Calculated properties

crystal; space group; system; expt.; method; remark; result
1T-niobium(IV) sulfide; #164; Cu_Nb center, 1 in 9; -; rVV10; -; substitution energy 3.07 eV
AsP2; #12; -; -; r2SCAN+rVV10; -; "layer spacing in the crystal 5.51 Å; shortest contact between layers 3.42 Å"
Na3Co3MnO8; #166; -; -; r2SCAN+U; -; "nearest neighbours (Mn–O) 1.91 Å; nearest neighbours (Co–O) 1.93 Å; nearest neighbours (Na–O) 2.34 Å"
Hf7Mo9Si8; #6; single copper impurity atom; -; r2SCAN; -; "heat of solution of Cu 0.48 eV; heat of solution of Cu at saturation 0.48 eV; change of volume by one atom of Cu -3.2 Å³; excess of the heat at saturation over that from the element 0.00 eV"
CaBi2O6; #162; -; -; r2SCAN; -; hole mass (harmonic mean over directions) 3.611 m_e
ZnSnAs2(110)/AlF3(10-14) stack; -; -; -; r2SCAN+rVV10; -; "work of separation 0.645 J/m²; shortest distance across 2.07 Å; interface dipole -1.82 eV"
FeAu8; #139; -; -; r2SCAN+SOC; -; "magnetic anisotropy constant 0.28 MJ/m³; magnetic anisotropy energy 0.27 meV per magnetic atom"
Ba2SrV2O8; R-3m; -; -; G0W0+BSE; -; "binding energy of the lowest direct exciton 1.993 eV; energy of the lowest bright exciton 4.612 eV; refractive index at 589 nm with excitons 1.917"
Li3Nb6O11; P-3m1; -; -; r2SCAN; -; net magnetic moment 0.15 μB/atom
massicot (plumbous oxide); -; Tl_Pb center; -; DD-RSH-CAM; further charges may be stable; "transition level above valence band (+1/-1) 1.34 eV; transition level below conduction band (+1/-1) 2.04 eV"
ScBr2I; C2/m; on the lattice of TlBr2I; -; rVV10; -; calculated band gap 0.00 eV
Rb3NbO4; I4/mmm; -; -; PBEsol; -; "density 4.781 g/cm³; mean distance to the nearest neighbour 2.286 Å; lattice constant a 4.861 Å; lattice constant c 12.15 Å; mean distance from the Rb site to its 6 nearest neighbours 2.796 Å"
YPd3In2; #164; -; -; r2SCAN; -; "mean Bader charge (Y) 1.73 e; mean Bader charge (Pd) -0.85 e; mean Bader charge (In) 0.40 e"
LaCuTe2; #10; -; -; HSE06; -; "calculated least direct gap 1.37 eV; calculated band gap with spin-orbit coupling 0.72 eV"
olivine-type lithium magnesium orthophosphate; -; -; static permittivity = 6.4 (ceramic, sintered at 950 C for 2 h); r2SCAN; -; static dielectric constant 7.1
YScGa2N4; #99; -; -; r2SCAN+D3(BJ)-ATM; -; lowest optical phonon at the zone centre (negative if imaginary) -241.1 cm⁻¹
Ba3P4(110) on a tetragonal GeO2(110) substrate; -; -; -; r2SCAN+rVV10 with HSE06 band edges; -; "valence offset (film less substrate) 3.64 eV; conduction offset (film less substrate) 0.956 eV"
CuC10N2H8Br4; #2; -; -; r2SCAN+rVV10; -; "energy above hull 298 meV/atom; cohesive energy 4.66 eV/atom; density 2.65 g/cm³"
La2In5Sn; #55; -; -; r2SCAN; -; "colour CIELAB (L*) 88; colour CIELAB (a*) -1; colour CIELAB (b*) 4; colour CIELAB (C*) 4"
Rb4MnCl6; #167; -; -; r2SCAN+U+rVV10; -; "density 3.03 g/cm³; energy above competing phases -4 meV/atom"
amorphous HfSiO4; -; Ga on Si's site, mean over sites; -; HSE06; "this method missed its lab check; a learned potential made the glass; only 3 of 6 sites gave a value; often inside a band"; "vertical level above valence band (charge -2 to -3) 6.22 eV; vertical level below conduction band (charge -2 to -3) -0.34 eV"
m-zirconium oxide; -; -; smallest direct gap = 5.3 eV (monoclinic, electron energy loss spectroscopy); r2SCANh; -; calculated least direct gap 5.09 eV
ScRuSi; P-62m; -; -; r2SCAN; -; "mean phonon frequency (Sc) 239 cm-1; mean phonon frequency (Ru) 182 cm-1; mean phonon frequency (Si) 330 cm-1"
Fe2BP3O12; #176; -; -; PBE+U; -; spin moment of Fe 3.92 μB
Sr2HfTe4; #55; -; -; PET-OMat-S (machine-learned potential); -; formation energy -1.27 eV/atom
NaHg2GaS4; I-42m; +2.25% biaxial strain in the (001) plane; -; revTPSS; -; mean electron effective mass 0.12 m_e
manganese disilicide (MnSi2); #123; -; -; r2SCAN; -; "log moment slope with log volume 0.54; hydrostatic bulk modulus 184 GPa"
Ge3F8; #14; -; -; r2SCAN+rVV10; -; "gap slope with pressure 2.3 meV/GPa; calculated gap slope with log volume -0.07 eV; calculated least direct gap slope with log volume -0.03 eV; hydrostatic bulk modulus 30.1 GPa"
SrLaAlO4; I4mm; -; -; r2SCAN shifted to the HSE06 gap; -; "onset of direct absorption at 1 per μm 5.21 eV; calculated onset above band gap 0.65 eV; onset of direct absorption at 10 per μm 6.31 eV; direct absorption at 589 nm 0.00 per μm; efficiency of an ideal solar cell 0.5 μm thick by direct absorption 0.0 %"
Sr2UZnO6; Fm-3m; -; -; PET-OMat-S (machine-learned potential); -; "shear modulus (Hill average) 42.62 GPa; Young's modulus (Hill average) 113.8 GPa; elastic constant C11 172.2 GPa; elastic constant C12 86.19 GPa; elastic constant C44 42.34 GPa; Poisson's ratio (Hill average) 0.335"
Ba6Au3In; #11; -; -; r2SCAN; -; formation energy -0.58 eV/atom
La3Cu3Sb4; #220; V_Sb center; -; r2SCAN with HSE06 band edges; -; "transition level above valence band (0/-1) 0.32 eV; transition level below conduction band (0/-1) 0.22 eV"